Calculated properties

r2SCAN+rVV10 predicts that Cu2TeBr6 (#148) has an E above hull of 39 meV/atom, a cohesive energy (E_coh) of 2.54 eV/atom, a ρ of 4.89 g/cc and a ΔH_f (incl. SOC) of -0.352 eV/atom.

SCAN gives Mg2Cd2Se3Te (#6) a computed minimum direct band gap of 1.447 eV.

DFT (r2SCAN) gives ramsdellite manganese dioxide a net magnetization of 0.00 μ_B/atom.

DFT (r2SCAN) gives AgGaSi2As2P2 (P-4) a net magnetization of 0.00 μ_B/atom.

r2SCAN+SOC predicts that a (100) slab of Cs2NbCl4I2 (#139) (15.4 Å thick film) has an E_vac − E_F of 4.34 eV.

r2SCAN+rVV10 with HSE06 band edges predicts that the LaTe(100)/MgF2(100) interface (remark: this method failed a lab check: a barrier's change between two metals on one substrate) has an n-type Schottky barrier of 1.21 eV and a p-type Schottky barrier of 8.42 eV.

r2SCAN+rVV10 gives CsAlP2Se6S (#5) a m*_h,b of 0.65 m_0, a m_h* at 11° from [101] of 1.1 m_0 and a valence-band hole effective mass at an angle of 21° to c of 7.2 m_0.

HISS+SOC gives W2B (I4/mcm) (at 3 GPa) a V/N of 12.0 A^3/atom. Experiment gives W2B (I4/mcm) at ambient pressure a volume of 12.26 Å³/atom (diffraction).

r2SCAN+U gives K2Cu3RhF12 (#2) a mean Bader effective charge Q_B of K of 0.92 e, a mean Bader effective charge Q_B of Cu of 1.44 e, a mean Bader effective charge Q_B of Rh of 2.01 e and a mean Bader effective charge Q_B of F of -0.68 e.

PET-OMAD-S (machine-learned potential) gives ZrAg2In (#99) a G_VRH of 30.44 GPa, a Hill Young's modulus E_H of 82.96 GPa, a stiffness matrix element C11 of 121.5 GPa, a stiffness matrix element C12 of 84.11 GPa, a stiffness matrix element C13 of 94.95 GPa and a stiffness matrix element C33 of 117.3 GPa.

DFT (r2SCAN) gives Nb3Mo2Cu2 (#160) (under an applied pressure of 3 GPa) (remark: doubtful: the average over energy may be far from the value at the Fermi level itself, and can even change the other way) a D(E) averaged from about 0.2 eV below to about 0.2 eV above E_F of 1.025 states/eV per atom.

DFT (r2SCAN) gives Pm2GaSbO7 (#74) an energy separation ΔE to the next valence band of 0.08 eV.

r2SCAN with spin–orbit coupling gives electrons in Ga3BN4 (Cm) a Seebeck coefficient (1e+18 cm⁻³ doping, 300 K) of -328 μV/K, a Seebeck coefficient (1e+19 cm⁻³ doping, 300 K) of -147 μV/K and a Seebeck coefficient (1e+20 cm⁻³ doping, 300 K) of -41 μV/K.

DFT (r2SCAN) predicts that Nb4V3Mn11 (#164) has a modulus of rigidity of 87 GPa and a Young's modulus of 190 GPa.

r2SCAN+rVV10 predicts that hexagonal Si3N4(10-10)/SnSe(010) [Cmcm] has a work of separation of 1.25 J m-2, a shortest interatomic distance across the interface of 2.23 Å and a dipole-induced potential shift at the interface of 2.43 eV.

DFT (r2SCAN) gives KTb2CuS4 (#63) a K-projected ⟨ω_ph⟩ of 120 cm-1, a Tb-projected ⟨ω_ph⟩ of 108 cm-1, a Cu-projected ⟨ω_ph⟩ of 119 cm-1 and a S-projected ⟨ω_ph⟩ of 235 cm-1.

DFT (r2SCAN) predicts that RbCdSbF6 (#143) has an energy separation ΔE to the next valence band of 1.57 eV.

hybrid DFT (HSE06) predicts that C9H3FMn2O6 (C2/c) has a computed bandgap energy of 3.71 eV.

DFT (r2SCAN) predicts that TmIrGe (#62) has an avg. Im ε_inter for λ from 800 to 2500 nm of 22.

rev-vdW-DF2 gives HfTi2PdNi3As4 (#6) a D(E) averaged from about 0.4 eV below to about 0.4 eV above E_F of 0.412 states/eV per atom.

MS2 gives Sc4PAsBi2 (P2/m) a D(E) averaged from about 0.2 eV below to about 0.2 eV above E_F of 0.250 states/eV per atom.

DFT (r2SCAN) gives Hf4C2PS (P-6m2) an interband ε_2 at 3 eV of 15 and an interband ε_2 at 5 eV of 8.8.

hybrid DFT (HSE06) gives Sr incorporated on the Hf sublattice adjacent to Lu incorporated on the Hf sublattice in monoclinic hafnium oxide (remark: the host may rearrange around Lu_Hf–Sr_Hf(0)) a net magnetic moment of the defect with charge 0 of 1 μ_B.

hybrid DFT (HSE06) gives Sc on Hf's site next to interstitial H in HfZrO4 (Pc) (an ordered alloy) a net magnetic moment of the defect with charge +1 of 1 μ_B, a net magnetic moment of the defect with charge 0 of 0 μ_B and a net magnetic moment of the defect with charge -2 of 0 μ_B.

hybrid DFT (HSE06) gives NbPd (#51) a computed bandgap energy of 0.00 eV.

r2SCAN+rVV10 gives Rh(110)/La2Zr2O7(110) (remark: this method failed a lab check: work of separation) a work of separation of 1.35 J m-2.

DFT (r2SCAN) gives a (110) slab of AgSnF5 (#15) (terminated by Ag over F) a change in distance of the outermost Ag atoms from the slab midplane on relaxation of -1.40 Å.

DFT (r2SCAN) gives Ti6Ga2N (#164) a modulus of rigidity of 72 GPa and a Young's modulus of 184 GPa.

DFT (r2SCAN) predicts that Y3RuGa (#69) has a mean Bader effective charge Q_B of Y of 1.37 e, a mean Bader effective charge Q_B of Ru of -2.40 e and a mean Bader effective charge Q_B of Ga of -1.70 e.

DFT (r2SCAN) gives Sr2Cu2O5 (#55) a Re ε_r at 633 nm wavelength of 1.0 and an Im(ε) at 633 nm of 11.

DFT (r2SCAN) gives Sn2OBrF (#67) an EFG V_zz (Br) of 4.68 ×10²¹ V/m², an electric field gradient asymmetry η at the bromine nucleus of 0.77, a Br quadrupolar coupling magnitude of 34.9 MHz, a highest nuclear quadrupole resonance frequency of bromine of 19.1 MHz, an EFG V_zz (F) of -2.03 ×10²¹ V/m² and an electric field gradient asymmetry η at the fluorine nucleus of 0.68.

r2SCAN+U gives EuNiF5 (#15) an elastic stiffness constant C11 of 177 GPa, an elastic stiffness constant C12 of 18.0 GPa, an elastic stiffness constant C13 of 56.7 GPa, an elastic stiffness constant C22 of 140 GPa, an elastic stiffness constant C23 of 64.2 GPa and an elastic stiffness constant C33 of 128 GPa.